C4H11NO2 in P21/c, at 3 GPa by r2SCAN+D3(BJ) => cell volume per atom 6.5 Å³/atom; vs observed: C4H11NO2 (P21/c) at ambient pressure: volume 7.95 Å³/atom (200 K, diffraction)
Cu3Au-type Ni3In by HSE06 => cell volume per atom 12.9 Å³/atom
CsCl-type PbSe, at 4 gigapascals by GFN1-xTB (tight binding) => cell volume per atom 22.0 Å³/atom; vs observed: PbSe (Fm-3m) at ambient pressure: volume 28.45 Å³/atom (120 K, diffraction)
Cs2Pd3Se4 in Fmmm by HSE06 => cell volume per atom 30.3 Å³/atom
GdIrAl2 in Cmcm by r²SCAN => cell volume per atom 19.3 Å³/atom
TaCoAu2 in P4mm by r²SCAN => cell volume per atom 16.0 Å³/atom
BaRhInSn in R3m by r²SCAN => cell volume per atom 28.4 Å³/atom
4H-SnS2, +1% isotropic strain within the (0001) plane by PET-MAD-S 1.6+D3(BJ) (machine-learned potential) => cell volume per atom 23.2 Å³/atom
SrAlGe in P6_3/mmc by r²SCAN => cell volume per atom 25.5 Å³/atom
roquesite (CuInS2), at 6 gigapascals by PBEsol => cell volume per atom 19.5 Å³/atom; vs observed: CuInS2 (I-42d) at ambient pressure: volume 21.22 Å³/atom (diffraction)
NiPdTi2 in Pm by EAM (force field) (remark: doubtful) => cell volume per atom 15.6 Å³/atom
LiMgRhH6 in F-43m by mBEEF => cell volume per atom 7.8 Å³/atom
LaPd3Ga9 in C2/m by r²SCAN => cell volume per atom 17.1 Å³/atom
Mg5Ag in Cm by r²SCAN => cell volume per atom 20.9 Å³/atom
Mg4Co2Zn3Cd3 in R-3m, 2 + 2 superlattice by PBEsol => cell volume per atom 16.9 Å³/atom
K2SrCaF6 in P2_1/c by r²SCAN => cell volume per atom 17.7 Å³/atom
SbInO3 in Cm by HSE06 => cell volume per atom 15.9 Å³/atom
FrRbO2 in C2/c by r2SCAN+rVV10 => cell volume per atom 24.6 Å³/atom
La2Mn2Zn15 in R-3m by r²SCAN => cell volume per atom 16.4 Å³/atom
V6O13 in C2/m by r2SCAN+U => cell volume per atom 11.4 Å³/atom; vs observed: volume 11.49 Å³/atom (diffraction)
PdZnF6 in R-3 by PET-OMAD-S (machine-learned potential) => cell volume per atom 12.3 Å³/atom; vs observed: volume 12.10 Å³/atom (diffraction)
MgMn2MoO6 in R3 by r2SCAN+U => cell volume per atom 11.0 Å³/atom
SnGeO4 in P2/c by r2SCAN+rVV10 => cell volume per atom 10.4 Å³/atom
Sc2SnSe5 in C2/m by r2SCAN+rVV10 => cell volume per atom 25.5 Å³/atom